HSE06 hybrid DFT predicts that Li₂ZrF₆ (lithium hexafluorozirconate) (P3̄1m) has a volume of 11.2 Å³/atom. Measurements on Li2ZrF6 (P-31m) find a volume of 11.09 Å³/atom (diffraction).
r²SCAN+rVV10 gives TaOBr₂ (Pmmn) a volume of 22.6 Å³/atom.
DFT (PBEsol) predicts that AlAs (aluminum arsenide) (ε_[111] = +0.75%, uniaxial) has a volume of 23.0 Å³/atom. In the lab, unstrained AlAs (F-43m) shows a volume of 22.67 Å³/atom (diffraction).
DFT (PBE) gives WMoCGe (P3m1) a volume of 13.2 Å³/atom.